crystal, space group, case, functional, remark, result, experimental value
TbCoSi2, "Cmcm, no. 63", -, DFT-r2SCAN, -, Vzz(Co) -0.62 ×10²¹ V/m²; ηQ(Co) 0.15; modulus of the cobalt nuclear quadrupole coupling e²Qq/h 6.27 MHz; max. NQR freq. (Co) 1.34 MHz, -
Nb2Mo3, "C2/m, no. 12", -, MACE-MPA-0 (machine-learned potential), -, V/N 16.6 A^3/atom, -
CuGaF5, "Immm, no. 71", -, r2SCAN+U, -, Vzz(Cu) 22.5 ×10²¹ V/m²; ηQ(Cu) 0.41; modulus of the copper nuclear quadrupole coupling e²Qq/h 120 MHz; max. NQR freq. (Cu) 61.6 MHz; Vzz(Ga) -2.72 ×10²¹ V/m²; ηQ(Ga) 0.70, -
NiRhIn2, "P4/mmm, no. 123", -, DFT-r2SCAN, -, 3d-projected local density of states at the Fermi level per eV per nickel atom 0.59; 4d-projected local density of states at the Fermi level per eV per rhodium atom 0.73; 5s-projected local density of states at the Fermi level per eV per indium atom 0.040; 5p-projected local density of states at the Fermi level per eV per indium atom 0.23, -
RbC4N5, P21/c, electrons, r2SCAN with spin–orbit coupling, "The electrons are so heavy that they may hop rather than move in bands, which the calculation assumes", Seebeck coefficient α for a doping density of 1e+18/cm³ at 600 K -739 μV K⁻¹; Seebeck coefficient α for a doping density of 1e+19/cm³ at 600 K -540 μV K⁻¹; Seebeck coefficient α for a doping density of 1e+20/cm³ at 600 K -341 μV K⁻¹; Seebeck coefficient α for a doping density of 1e+21/cm³ at 600 K -136 μV K⁻¹, -
KNaTl2Cl8, "I-4, no. 82", -, r2SCAN+rVV10, -, in-plane electron effective mass m*ab 0.55 m_0; effective electron mass in the c direction 0.78 m_0, -
W5Mo7, "P2/m, no. 10", -, DFT-r2SCAN, -, "ε″ (interband, 0.5 eV) 19; ε″ (interband, 0.75 eV) 24; ε″ (interband, 1 eV) 21; ε″ (interband, 1.25 eV) 18; ε″ (interband, 1.5 eV) 21; ε″ (interband, 2 eV) 29", -
Ca2Rh2Sn3, "C2/m, no. 12", -, DFT-r2SCAN, -, "ε″ (interband, 3 eV) 13; ε″ (interband, 5 eV) 7.9", -
Cd(0001)/N-terminated TaN(0001) (tungsten carbide type) stack, -, -, r2SCAN+rVV10, -, interfacial cleavage energy 1.48 J m⁻²; work of adhesion Wad (at most 2γ_metal) 0.919 J m⁻²; angle of contact 0 degrees; metal–substrate distance 2.11 angstrom, -
Tl4Ta2S11, "P-1, no. 2", -, BEEF-vdW, -, "calculated smallest direct band-gap energy Eg,dir 1.66 eV", -
palladium(II) fluorosulfate, "P-3, no. 147", -, r2SCAN+rVV10, -, mean Bader effective charge QB of Pd 1.31 e; mean Bader effective charge QB of S 4.08 e; mean Bader effective charge QB of O -1.34 e; mean Bader effective charge QB of F -0.72 e, -
Rb2SrCdI6, "R-3, no. 148", -, r2SCAN+rVV10, -, number of 4p electrons per rubidium atom in filled states 6.0; centroid of the occupied Rb 4p PDOS (E_VBM = 0) -9.83 eV; number of 4d electrons per cadmium atom in filled states 10; centroid of the occupied Cd 4d PDOS (E_VBM = 0) -7.65 eV; number of 5p electrons per iodine atom in filled states 5.7; centroid of the occupied I 5p PDOS (E_VBM = 0) -1.00 eV, -
W2MoSe2S4, "P-6m2, no. 187", "substitutional Re on the W site, defect formation energy minimized over growth conditions", r2SCAN+rVV10 with HSE06 band edges, further charges may be stable, charge-state +1 formation energy (EF at the VB maximum) 0.25 eV; charge-state -1 formation energy (EF at the VB maximum) 2.62 eV, -
MnSb3(PO4)6, P1, -, r2SCAN+U, without LO-TO splitting, highest-frequency Γ mode without LO–TO splitting 1279 cm⁻¹, -
Y2Fe3RhGe4, "P-4m2, no. 115", -, DFT-PBEsol, -, shear modulus of elasticity 71 GPa; Young's modulus 184 GPa, -
CaMo2O4, "Fd-3m, no. 227", -, r2SCAN+U, -, "E(lowest collinear) − E(spin spiral) 0.0 meV per magnetic atom; spin-spiral turn angle between the closest neighbors that turn, measured from collinear alignment 0.00 degrees; spin rotation per unit length along the spiral propagation direction 0 ° per nm", -
tantalum diarsenide, "C2/m, no. 12", -, DFT-r2SCAN, without LO-TO splitting, highest-frequency Γ mode without LO–TO splitting 275 cm⁻¹, "highest zone-centre phonon = 286.3 cm⁻¹ (monoclinic, single crystal, 10 K, polarized Raman scattering)"
cubic copper diselenide, -, -, r2SCAN+rVV10, -, elongation of the crystal's equilibrium form 1; particle flatness (Wulff model) 1; weighted surface energy of the Wulff shape 0.419 J m⁻²; ΔEf (5 nm particle) -0.073 eV atom⁻¹, -
antiperovskite Ti3AlC, -, "(110) surface plane, top layer TiAlC, then 2 Ti and, on the other side, top layer 2 Ti, then TiAlC", DFT-r2SCAN, -, mean surface energy γ 2.74 J m⁻²; tensile surface stress averaged over both faces and all in-plane directions 2.1 N/m, -
MgAl6O10, "Cm, no. 8", -, DFT-r2SCAN, -, powder SHG coefficient 0.04 pm/V; maximum second-order NLO coefficient d for co-polarized fundamental and SH waves 0.08 pm/V; nonlinear optical Miller delta δM 0.005 pm/V, -
BaAcAsTe, "R3m, no. 160", -, r2SCAN+rVV10, -, hole effective mass in the ab plane 0.66 m_0; c-axis hole effective mass 0.74 m_0, -
laihunite (Fe3Si2O8), -, calculated at 600 K, r2SCAN+U, -, "lattice thermal conductivity (kL) 3.7 W m-1 K-1; isotopically pure κph 3.7 W m-1 K-1; lattice thermal conductivity including grain-boundary scattering (100 nm grains) 3.1 W m-1 K-1; lattice thermal diffusivity αL 1.1 mm²/s; volumetric heat capacity at constant volume 3.35 MJ/(m³ K); anharmonic linewidth/frequency (heat-capacity-weighted, %) 3.8", -
V2Fe3Ge, P63/mmc, -, DFT-r2SCAN, -, C_abs/V of a small sphere in water (400–700 nm) 12 μm²/μm³; C_abs/V of a small sphere in water (700–1350 nm) 4.6 μm²/μm³, -
CoPdAu2In, "P3m1, no. 156", -, DFT (LDA), doubtful: it includes the strain energy of another functional's geometry, heat of formation 0.08 eV atom⁻¹, -
KCaMoF6, P-31c, -, r2SCAN+U, -, Curie temp. 0.46 K; MFA critical temperature Tc 0.58 K; Curie–Weiss temperature 0.58 K; magnon band width 0.13 meV; spin wave stiffness D 0.62 meV Å²; Aex 0.00 pJ/m, -
Mn2FeSi, "F-43m, no. 216", "(111) surface plane, top layer Mn, then Si", DFT-r2SCAN, -, electron work function 2.90 eV, -
VNi2P3, "Pnma, no. 62", "(011) surface plane, without spin polarization", DFT-r2SCAN, -, electron work function 5.24 eV, -
RbSrTmBr6, "P-31c, no. 163", -, r2SCAN+rVV10, 4f levels left out, energy above the ground-state hull 32 meV atom⁻¹; crystal density 3.96 g/cc, -
Ga4SnO7, Pmn21, "In on Sn's site, in the growth that favours it most", r2SCAN with HSE06 band edges, -, defect formation energy at mid-gap 1.19 eV, -
Ca3Al2Si3S12, "Ia-3d, no. 230", -, DFT-r2SCAN, -, bulk modulus B0 73 GPa, -
K2Na4BiSb, "P-6m2, no. 187", -, r2SCAN+rVV10 shifted to the HSE06 gap, -, calculated E_onset − Eg 0.11 eV; direct absorption onset at α = 10 μm⁻¹ 1.82 eV; α_dir(589 nm) 26 per μm; η_max of an ideal 0.5 μm thick solar cell (direct transitions only) 12.1 %, -
beta-iron(III) molybdate, -, -, r2SCAN+U, -, heat of formation -1.85 eV atom⁻¹, Fe2Mo3O12 (P21/c): formation enthalpy = -1.79 eV/atom (298 K)